First-principles data

At the HSE06 level, KLiWF6 in C2/c shows a theoretical band gap of 2.18 eV.

According to HSE06, Tl2CrV2Se6 in C2/m has a theoretical band gap of 0.00 eV.

At the GW (G0W0 from r2SCAN) level, cadmium indium sulfide in Fd-3m shows a theoretical band gap of 2.34 eV. As measured, it has a band gap of 2.35 eV (single crystal, room-temperature optical absorption).

At the GW (G0W0 from r2SCAN) level, MgVO2 in R-3m shows a theoretical band gap of 2.76 eV.